PET-OMat-S (machine-learned potential) run on Y-Ru-Pb compound Y3Ru2Pb [P4/mmm] finished: lowest zone-centre optic mode frequency (negative when imaginary) = 51.50 cm⁻¹
r2SCAN+U run on ordered Mn3Sn0.125Si0.875O4F2 [Cm] finished: compression modulus = 114 GPa
r2SCAN meta-GGA run on BaCuP2O7 [P-1] finished: percent a-axis strain at 1% volumetric strain = 0.10, axial strain ε_b (%) at a volume strain of 1% = 0.68, percent change in lattice parameter c per 1% change in volume = 0.26
r2SCAN+rVV10 run on Cs2CuBr4 (cesium copper bromide) [Pnma] finished: V/N = 36 Å³/atom; vs measured: volume 37.52 Å³/atom (diffraction)
r2SCAN + spin-orbit coupling run on BaO9TeW2 [P2_1], conduction-band electrons finished: peak τ-scaled power factor σS²/τ at room temperature = 14 ×10¹⁰ W/(m K² s), peak τ-scaled power factor σS²/τ at 600 K = 18 ×10¹⁰ W/(m K² s), peak τ-scaled power factor σS²/τ at 900 K = 16 ×10¹⁰ W/(m K² s)
r2SCAN meta-GGA run on Ba-Zn-Al compound Ba3Zn4Al2 [C2/m] finished: compression modulus = 35 GPa
r2SCAN meta-GGA run on AgAlSe2 (silver aluminum selenide) [P3m1] finished: compression modulus = 70 GPa
vdW-DF-cx run on La2BiO2 (lanthanum bismuth oxide) [I4/mmm] finished: density of states within about 0.4 eV of the Fermi energy = 0.166 states/eV per atom